{"formula": "ε-HfH2", "sg": "I4/mmm, tetragonal", "case": "-0.8% (001) biaxial strain", "xc": "r2SCAN meta-GGA", "volume per atom [A^3/atom]": 8.6, "expt.": "unstrained HfH2 (I4/mmm): volume 8.77 Å³/atom (diffraction)"}
{"formula": "monoclinic Al2Cu", "sg": "C2/m, monoclinic", "xc": "EAM (force field)", "volume per atom [A^3/atom]": 13.5, "expt.": "Al2Cu (I4/mcm): volume 14.96 Å³/atom (diffraction)"}
{"formula": "tetragonal NaZnSb", "sg": "P4/nmm, tetragonal", "xc": "DFT (PBEsol)", "volume per atom [A^3/atom]": 23.8, "expt.": "volume 24.61 Å³/atom (diffraction)"}
{"formula": "orthorhombic CdTiCSe", "sg": "Pmm2, orthorhombic", "xc": "PET-MAD-S 1.6 (machine-learned potential)", "volume per atom [A^3/atom]": 19.8}
{"formula": "hexagonal Hf3TaB8", "sg": "P6/mmm, hexagonal", "xc": "PET-OMAD-S (machine-learned potential)", "volume per atom [A^3/atom]": 9.5}
{"formula": "tetragonal ordered AlAs0.5P0.5", "sg": "P-4m2, tetragonal", "case": "(1+1) SL", "xc": "PW91", "volume per atom [A^3/atom]": 22.1}
{"formula": "orthorhombic CrTiN2", "sg": "Pmm2, orthorhombic", "xc": "DFT (PBE)", "volume per atom [A^3/atom]": 8.8}
{"formula": "tetragonal HfGeS", "sg": "P4/nmm, tetragonal", "xc": "PET-OMAD-S (machine-learned potential)", "volume per atom [A^3/atom]": 16.9, "expt.": "volume 17.25 Å³/atom (diffraction)"}
{"formula": "hexagonal BaNbS3", "sg": "P63/mmc, hexagonal", "xc": "r2SCAN+rVV10", "volume per atom [A^3/atom]": 23.2}
{"formula": "YRh3C", "sg": "Pm-3m", "xc": "PET-OMAD-S (machine-learned potential)", "volume per atom [A^3/atom]": 14.0}
{"formula": "hexagonal CsAs", "sg": "P63/mmc, hexagonal", "xc": "r2SCAN meta-GGA", "volume per atom [A^3/atom]": 46.5, "expt.": "CsAs (P-62m): volume 37.44 Å³/atom (diffraction)"}
{"formula": "rhombohedral KNbO3", "case": "-0.75% (0001) biaxial strain", "xc": "LAK", "volume per atom [A^3/atom]": 13.2, "expt.": "unstrained KNbO3 (P4mm): volume 12.98 Å³/atom (diffraction)"}
{"formula": "orthorhombic KGeSiH", "sg": "Pmn21, orthorhombic", "xc": "r2SCAN meta-GGA", "volume per atom [A^3/atom]": 21.3}
{"formula": "L12 TiIr3", "xc": "DFT (PBEsol)", "volume per atom [A^3/atom]": 14.1, "expt.": "volume 14.36 Å³/atom (diffraction)"}
{"formula": "cubic ordered K0.25Na0.75I", "sg": "Pm-3m, cubic", "xc": "DFT (PBEsol)", "volume per atom [A^3/atom]": 35.7}
{"formula": "monoclinic Li2Ni3RuO8", "sg": "C2/m, monoclinic", "xc": "r2SCAN+U", "volume per atom [A^3/atom]": 9.9}
{"formula": "zinc-blende ZnS", "sg": "F-43m", "xc": "WC", "volume per atom [A^3/atom]": 19.7, "expt.": "volume 20.51 Å³/atom (diffraction)"}
{"formula": "monoclinic CoB2O4F2", "sg": "Cm, monoclinic", "xc": "r2SCAN+rVV10", "volume per atom [A^3/atom]": 8.2}
{"formula": "monoclinic FeF2·2H2O", "sg": "C2/m, monoclinic", "xc": "r2SCAN+rVV10", "volume per atom [A^3/atom]": 8.4}
{"formula": "trigonal BeZnS2", "sg": "P3m1, trigonal", "case": "+1.5% (0001) biaxial strain", "xc": "PET-MAD-S 1.6 (machine-learned potential)", "volume per atom [A^3/atom]": 17.4}
{"formula": "BaPb2Cl6", "sg": "P-62m", "xc": "r2SCAN+rVV10", "volume per atom [A^3/atom]": 26.5}
{"formula": "tetragonal HfZr2TiN4", "sg": "I-4m2, tetragonal", "xc": "DFT (PBE)", "volume per atom [A^3/atom]": 11.6}
{"formula": "cubic Ag", "sg": "Fm-3m, cubic", "xc": "DFT (PBEsol)", "volume per atom [A^3/atom]": 16.6, "expt.": "volume 17.06 Å³/atom (diffraction)"}
{"formula": "trigonal BeCdZnTe3", "sg": "P3m1, trigonal", "xc": "DFT-LDA", "volume per atom [A^3/atom]": 26.8}
{"formula": "TiSiO4", "sg": "F-43m", "xc": "rigid-ion Morse (force field)", "volume per atom [A^3/atom]": 20.0}
{"formula": "Nb4NiP", "sg": "I422", "xc": "r2SCAN meta-GGA", "volume per atom [A^3/atom]": 15.6}
{"formula": "hexagonal Y3Co13B2", "sg": "P6/mmm, hexagonal", "xc": "r2SCAN meta-GGA", "volume per atom [A^3/atom]": 12.8}
{"formula": "D022 TaAl3", "sg": "I4/mmm", "xc": "DFT (PBEsol)", "volume per atom [A^3/atom]": 15.6, "expt.": "volume 15.75 Å³/atom (293 K, diffraction)"}
{"formula": "monoclinic La(CN2)Cl", "sg": "P21/m, monoclinic", "xc": "r2SCAN meta-GGA", "volume per atom [A^3/atom]": 16.1, "expt.": "volume 15.92 Å³/atom (diffraction)"}
{"formula": "BaPd2Ge2", "sg": "I4/mmm", "xc": "DFT (PBEsol)", "volume per atom [A^3/atom]": 21.2}
{"formula": "monoclinic LaCBr", "sg": "C2/m, monoclinic", "xc": "r2SCAN meta-GGA", "volume per atom [A^3/atom]": 26.3}
{"formula": "monoclinic ordered Hf0.5Zr0.5Si", "sg": "P21/m, monoclinic", "xc": "DFT (PBE)", "volume per atom [A^3/atom]": 17.4}